Computed values

With DFT-PBEsol, we obtain for K₃TaSe₃Te (space group Cmc2₁, orthorhombic) an atomic volume of 33.3 A^3/atom.

With r2SCAN+rVV10, we obtain for Nb2NiTe6 (space group C2/m) an atomic volume of 26.1 A^3/atom.

With DFT-r2SCAN, we obtain for Ag13Ta12N11 (space group P-6m2) an atomic volume of 13.4 A^3/atom.

With DFT-r2SCAN, we obtain for Cs₂PtH₂ (space group I4/mmm, tetragonal) an atomic volume of 26.5 A^3/atom.

Calculations on MnPt₄Cd₃ (space group Pmmm, orthorhombic) with DFT-HSE06 yield an atomic volume of 16.7 A^3/atom.

Calculations on Pd2AsO4 (space group P-1) with DFT-r2SCAN yield an atomic volume of 13.1 A^3/atom.

With BEEF-vdW, we obtain for TiTaNb2 (space group F-43m) an atomic volume of 17.9 A^3/atom.

Calculations on Sc₂NO (space group R3̄m, rhombohedral) with DFT-HSE06 yield an atomic volume of 11.1 A^3/atom.

Calculations on TbSb₃Se₆ (space group P2₁/m, monoclinic) with r2SCAN+rVV10 yield an atomic volume of 27.7 A^3/atom.

Calculations on Ge₅SnS₅Te (space group P3m1, trigonal) (biaxially strained by -3.6% in the (0001) plane) with r2SCAN+rVV10 (remark: doubtful: it relaxed to a cell whose proportions differ from the given one's by over 8%) yield an atomic volume of 24.3 A^3/atom.

With r2SCAN+rVV10, we obtain for MoTeSe (space group P6₃mc, hexagonal) an atomic volume of 23.0 A^3/atom.

Calculations on Lu₃ScO₆ (space group R3̄, rhombohedral) with DFT-r2SCAN yield an atomic volume of 13.4 A^3/atom.

With DFT-r2SCAN, we obtain for HfVF₆ (space group Fm3̄m, cubic) an atomic volume of 16.7 A^3/atom. As measured, it has a volume of 16.25 Å³/atom (diffraction).

With DFT-r2SCAN, we obtain for Nb2V3Zn (space group Amm2) an atomic volume of 15.1 A^3/atom.

With rVV10, we obtain for ZrTiSe2S2 (space group Cm) (1 + 1 superlattice) an atomic volume of 22.9 A^3/atom.

Calculations on Na4Sc3NpSe8 (space group R-3m) with DFT-r2SCAN yield an atomic volume of 24.1 A^3/atom.